1. triclinic Sn2GeF6 in P-1, electrons in the conduction band: r2SCAN + SOC (S²σ/τ)_max at room temperature subject to abs(S) ≥ 100 μV/K 7.2 ×10¹⁰ W/(m K² s)
2. hexagonal NiCN2 in P63/mmc: r2SCAN meta-GGA heat capacity per unit mass at constant volume and 298 K 0.664 J/g·K
3. tetragonal AgZr6Al in P4/mmm: DFT (PBEsol) lowest zone-center optical phonon frequency (negative if imaginary) 94.05 cm-1, ab-plane electron-phonon resistivity at room temperature 59.08 μΩ·cm, phonon-induced electrical resistivity in the c direction at room temperature 76.29 μΩ·cm, λ 0.632, mean free path le of conduction electrons at room temperature 2.613 nm
4. hexagonal Sc6Sn2Ge in P-62m: r2SCAN meta-GGA volume per atom 22.8 Å³/atom
5. monoclinic C14H12N4PbS2 in Pc: r2SCAN+rVV10 B/G 1.77, compressional wave velocity 3.34 km/s, transverse acoustic velocity 1.89 km/s, Debye sound velocity vD 2.11 km/s, T_Debye 275 K, minimum lattice thermal conductivity 0.76 W/(m K)
6. tetragonal AgGaSiSe4 in I-4: r2SCAN+rVV10 shifted to the HSE06 gap static index of refraction (electronic only) 2.62, electronic part of the relative permittivity (εel) 6.86, refractive index at 589 nm 2.82, long-wavelength birefringence 0.039, double refraction for 589 nm light 0.033, Abbe number 9.5
7. orthorhombic Ba2SrF6 in Immm: r2SCAN meta-GGA C44 27.9 GPa, C55 27.8 GPa, C66 26.5 GPa
8. tetragonal CaFeSi in P4/nmm: r2SCAN meta-GGA average Ca Bader charge 1.33 e, average Fe Bader charge -0.03 e, average Si Bader charge -1.30 e
9. B-Ta2O5 in C2/c, interstitial Ru: r2SCAN with HSE06 band edges (remark: further charges may be stable) (+1/0) charge transition level above the VBM 4.04 eV, (+1/0) charge transition level below the CBM 0.65 eV
10. CdZn3Se4 in P-4m2: r2SCAN meta-GGA lowest zone-center optical phonon frequency (negative if imaginary) 44.89 cm-1
11. tetragonal HfNbO4 in I-4m2: SCAN volume per atom 13.7 Å³/atom
12. 4H-SiC in P63mc, P-N pair (P_C–N_i): HSE06 hybrid DFT (remark: N_i can rearrange into a lower defect) binding energy Eb (EF at the VBM, isolated defects minus complex) -0.76 eV, binding energy Eb (EF at midgap, isolated defects minus complex) 0.07 eV, binding energy Eb (EF at the CBM, isolated defects minus complex) 0.55 eV, binding energy Eb (neutral pair from neutral constituents, isolated defects minus complex) 1.64 eV
13. Ta2IrPd6 in C2/m: r2SCAN meta-GGA ρ × λ (worst axis) 21.1 ×10⁻¹⁶ Ω m²
14. LaMn2PN in Cmcm: r2SCAN meta-GGA (remark: metallic, and in good metals electrons carry most of the heat) B/G 1.34, compressional wave velocity 5.86 km/s, transverse acoustic velocity 3.59 km/s, Debye sound velocity vD 3.96 km/s, T_Debye 472 K, minimum lattice thermal conductivity 1.2 W/(m K)
15. monoclinic Ga2Y3N5 in C2/m: HSE06 hybrid DFT theoretical band gap 2.29 eV
16. triclinic CoTa2Se6 in P-1: r2SCAN+rVV10 net spin moment 0.09 μ_B/atom
17. ZnMnAl4Se8 in C2: r2SCAN meta-GGA C44 34.9 GPa, C55 16.1 GPa, C66 35.1 GPa, C15 -1.3 GPa, C25 0.0 GPa, C35 1.3 GPa
18. orthorhombic perovskite SrPbO3, at the r2SCAN geometry: G0W0@PBE theoretical band gap 1.42 eV [measured: band gap 1.76 eV (optical)]
19. orthorhombic Ru2OsAl6 in C222: HSE06 hybrid DFT net spin moment 0.00 μ_B/atom
20. tetragonal La5NiAg4 in P4/mmm: r2SCAN meta-GGA La-5d N(EF) per eV per La atom 1.12, La-4f N(EF) per eV per La atom 0.12, Ni-3d N(EF) per eV per Ni atom 0.56, Ag-4d N(EF) per eV per Ag atom 0.073
21. C12H12CdO6 in C2/c: r2SCAN+rVV10 number of 2p electrons per oxygen atom in filled states 4.9, normalized first moment of the occupied O 2p projected density of states about the VBM -3.67 eV
22. RhGaSe3, Sn replacing Ga (SnGa) in a sheet, 1 of 4 replaced: HSE12s theoretical gap between the highest occupied and lowest unoccupied levels 0.000 eV
23. AlB2-type YB2 in P6/mmm: r2SCAN meta-GGA B0 167 GPa
24. tetragonal ZrPt5Si in P4/mmm: r2SCAN meta-GGA ratio of absorption cross-section to particle volume for a small sphere suspended in water at wavelengths of 400 to 700 nm 7.8 μm²/μm³, ratio of absorption cross-section to particle volume for a small sphere suspended in water at wavelengths of 700 to 1350 nm 2.0 μm²/μm³
25. monoclinic KLiZrTe3 in P21/m: r2SCAN+rVV10 K-site Vzz -0.40 ×10²¹ V/m², (Vxx − Vyy)/Vzz at the K site 0.84, magnitude of the K quadrupole coupling constant 0.587 MHz, maximum potassium nuclear quadrupole resonance (NQR) frequency 0.326 MHz, Li-site Vzz 0.02 ×10²¹ V/m², (Vxx − Vyy)/Vzz at the Li site 0.22
26. AlTi3N2 in P63/mmc: r2SCAN meta-GGA λ at the reflectance dip 550 nm, dip reflectivity R_dip 55 %
27. tetragonal Hf4Ni15Sn in P4/mmm: r2SCAN meta-GGA Hf-5d N(EF) per eV per Hf atom 0.046, Ni-3d N(EF) per eV per Ni atom 0.065, Sn-5s N(EF) per eV per Sn atom 0.017, Sn-5p N(EF) per eV per Sn atom 0.25
28. orthorhombic La2Au3Sb in Fmmm: r2SCAN meta-GGA number of 5s electrons per antimony atom in filled states 1.6, DOS-weighted average of E − EF over occupied Sb 5s states -9.79 eV, number of 5p electrons per antimony atom in filled states 3.8, DOS-weighted average of E − EF over occupied Sb 5p states -2.96 eV
29. tetragonal CeW2Si2C in P4/mmm: r2SCAN meta-GGA Drude plasma frequency 2.83 eV, √⟨v_F²⟩ 3.54 ×10⁵ m/s, ρλ 23.2 ×10⁻¹⁶ Ω m², smallest principal plasma frequency 2.67 eV, Drude plasma energy (maximum over directions) 2.90 eV, product of bulk resistivity and mean free path (ρ0λ) along the optimal axis 21.6 ×10⁻¹⁶ Ω m²
30. cubic Mg6ZrO8 in Fm-3m, free holes: r2SCAN + SOC thermopower S with 1e+18 carriers/cm³ at 600 K 856 uV/K, thermopower S with 1e+19 carriers/cm³ at 600 K 657 uV/K, thermopower S with 1e+20 carriers/cm³ at 600 K 459 uV/K, thermopower S with 1e+21 carriers/cm³ at 600 K 259 uV/K
31. trigonal SrPtTeO6 in P312, evaluated at temperature T = 600 K: r2SCAN meta-GGA median group velocity of heat-carrying phonons along the direction of lowest thermal conductivity 1.5 km/s, median phonon lifetime (heat-carrying modes, minimum-κ direction) 8.6 ps
32. Ba2Ag2AsP in P-6m2, at 600 K: r2SCAN+rVV10 median heat-carrier MFP 13 nm, κ-weighted median phonon speed 2.0 km/s, median relaxation time τ of the heat carriers 5.6 ps